Simulation summary

DFT (r2SCAN) gives HfZrTiPd4As4 in Pm a Fermi-level DOS projected onto Hf 5d orbitals (per eV per Hf atom) of 0.16, a Fermi-level DOS projected onto Zr 4d orbitals (per eV per Zr atom) of 0.25, a Fermi-level DOS projected onto Ti 3d orbitals (per eV per Ti atom) of 0.44, a Fermi-level DOS projected onto Pd 4d orbitals (per eV per Pd atom) of 0.080, a Fermi-level DOS projected onto As 4s orbitals (per eV per As atom) of 0.005 and a Fermi-level DOS projected onto As 4p orbitals (per eV per As atom) of 0.077.

GFN1-xTB (tight binding) predicts that 10H-silicon carbide in P3m1 (-0.5% uniaxial strain along [0001]) has a volume per atom of 11.3 Å³/atom. When unstrained SiC (P3m1) is measured, the volume is 10.34 Å³/atom (diffraction).

DFT-LDA predicts that a sheet of ZrSnSSe3 in Pm (1 layer) (remark: doubtful) has a surface ionization potential (IP) of 6.16 eV.

r2SCAN+U shifted to the HSE06 gap predicts that VKCl<sub>2</sub>F<sub>2</sub> in Cmmm has a photon energy at which the direct absorption coefficient reaches 1 μm⁻¹ of 3.20 eV, a theoretical absorption onset energy minus bandgap of 0.04 eV, a photon energy at which the direct absorption coefficient reaches 10 μm⁻¹ of 3.32 eV, an α at 589 nm (direct transitions only) of 0.00 per μm and an ideal solar conversion efficiency of a 0.5 micron thick PV cell without phonon-assisted absorption of 2.1 %.

DFT (r2SCAN) predicts that CuY<sub>4</sub>C<sub>2</sub>S in P-6m2 has a color coordinate L* of 74, a CIELAB a* of -4, a b* coordinate in CIELAB colour space of -2 and a C*<sub>ab</sub> of 5.

hybrid DFT (HSE06) predicts that In<sub>2</sub>NiTe<sub>4</sub> in P1 has a theoretical band gap E<sub>g</sub> of 0.93 eV.

hybrid DFT (HSE06) gives a Ga<sub>i</sub> center in α-silver gallium oxide in R-3m (remark: further charges may be stable) a luminescence band width at 300 K for capture of an electron by the defect with charge +2 of 0.42 eV.

DFT (r2SCAN) gives In<sub>2</sub>Hf<sub>5</sub> in C2/m a DOS(E<sub>F</sub>) of 0.83 per eV per atom.

HSE06+BSE predicts that YGe<sub>2</sub>TaO<sub>8</sub> in I-4m2 has an exciton binding energy (lowest direct state) of 0.788 eV, an optical gap (lowest bright exciton) of 4.755 eV and a refractive index at 589 nm including excitonic effects of 2.138.

HSE06 with spin–orbit coupling predicts that electrons in the conduction band of monoclinic barium bismuthate in C2/m has a maximum power factor divided by relaxation time at 300 K with a Seebeck coefficient magnitude of at least 100 μV/K of 4.2 ×10¹⁰ W/(m K² s) and a maximum power factor divided by relaxation time at 600 K with a Seebeck coefficient magnitude of at least 100 μV/K of 20 ×10¹⁰ W/(m K² s).

DFT (r2SCAN) gives Co<sub>4</sub>Lu<sub>3</sub>YC<sub>4</sub> in I-42m a density of states N(E) averaged over approximately E<sub>F</sub> ± 0.4 eV of 0.459 states/eV per atom, a spin polarisation near the Fermi level of -21.09 %, an ω<sub>max</sub>(Γ) of the simulation cell of 864.5 cm⁻¹, a max. atomic spin moment m<sub>s</sub> of 1.162 μB and an YCoC–LuCoC mixing energy (P42/mmc endmembers as reference) of 2.215 meV atom⁻¹.

DFT (r2SCAN) gives In<sub>2</sub>IrMg<sub>8</sub> in Immm a Fermi-level DOS including spin-orbit effects of 0.30 per eV per atom.

r2SCAN+rVV10 predicts that Si-La-Al-O-N glass (cation ratio Si:La:Al = 59:21:20, N/(N+O) = 0.58) (remark: a learned potential made the glass) has a mass per unit volume of 3.920 g/cc, a tensile modulus of 146.258 GPa, a mean number of nearest neighbours around a cation of 4.702, an average bond length of 2.014 Å and a per-atom formation energy of -2.071 eV per atom.

hybrid DFT (HSE06) predicts that In on Ga's site next to N on O's site in β-Ga2O3 in C2/m has a binding energy of the complex for Fermi level in the middle of the gap (positive if bound) of -0.12 eV, a binding energy of the complex for Fermi level at the conduction band minimum (positive if bound) of -0.04 eV and a binding energy of the complex for neutral defects (positive if bound) of -0.12 eV.

r2SCAN with spin–orbit coupling gives electrons in the conduction band of InZnAgF<sub>6</sub> in P-31c a S (900 K, doping 1e+18 cm⁻³) of -547 μV/K, a S (900 K, doping 1e+19 cm⁻³) of -350 μV/K and a S (900 K, doping 1e+20 cm⁻³) of -168 μV/K.

hybrid DFT (HSE06) predicts that La<sub>Al</sub>–Ti<sub>Al</sub> in sapphire (alumina) has a binding energy of the complex for Fermi level at the valence band maximum (positive if bound) of -0.28 eV, a binding energy of the complex for Fermi level in the middle of the gap (positive if bound) of 0.33 eV, a binding energy of the complex for Fermi level at the conduction band minimum (positive if bound) of 0.33 eV and a binding energy of the complex for neutral defects (positive if bound) of 0.14 eV.

DFT (PBEsol) predicts that Au<sub>2</sub>CaBa(110) in Fm-3m (5.3 Å film) has a surface energy σ of 0.42 J m-2.

hybrid DFT (HSE06) predicts that an O<sub>F</sub> center in Al<sub>3</sub>LiCs<sub>2</sub>F<sub>12</sub> in R-3m (site 18h at 0.13 0.87 0.18) has a (0/+) defect level above the top of the valence band of 1.51 eV, a (0/+) defect level below the bottom of the conduction band of 8.11 eV, a (-/0) defect level above the top of the valence band of 4.10 eV and a (-/0) defect level below the bottom of the conduction band of 5.52 eV.

DFT (r2SCAN) predicts that CuSrBaGeSi<sub>2</sub> in Fmmm has an absorptive part of the interband relative permittivity at 3 eV of 13 and an absorptive part of the interband relative permittivity at 5 eV of 6.9.

DFT (r2SCAN) predicts that V<sub>2</sub>ThSrO<sub>8</sub> in I-4m2 has a bulk modulus divided by modulus of rigidity of 3.09, a longitudinal wave speed c<sub>L</sub> of 5.76 km s⁻¹, a shear sound velocity of 2.74 km s⁻¹, a Debye velocity of 3.08 km s⁻¹, a Debye temperature T<sub>D</sub> of 374 K and an amorphous limit of the lattice thermal conductivity of 1.0 W/(m K).

DFT (r2SCAN) gives AgCaAsO<sub>4</sub> in Cmcm (remark: without LO-TO splitting) a maximum zone-center phonon frequency (no LO-TO splitting) of 855 cm⁻¹.

r2SCAN+U gives MnSr<sub>2</sub>SbO<sub>6</sub> in I4/m (at 300 K) a κ<sub>L</sub> ∥ a (within one 100 nm grain) of 3.4 W/(m K), a lattice contribution to the thermal conductivity along b within one grain of size 100 nm of 3.4 W/(m K) and a κ<sub>L</sub> along c in a single 100 nm grain of 3.2 W/(m K).

DFT (r2SCAN) gives SnPb<sub>4</sub>S<sub>4</sub>Te in I4mm (+1% uniaxial strain along [100], other dimensions held) a strain energy E<sub>s</sub> of 0.675 meV atom⁻¹ and an axial stress under uniaxial loading (tensile positive) of 0.781 GPa.

DFT (r2SCAN) predicts that Al<sub>3</sub>ReY<sub>2</sub> in P6<sub>3</sub>/mmc has a formation energy from the elements of -0.51 eV per atom.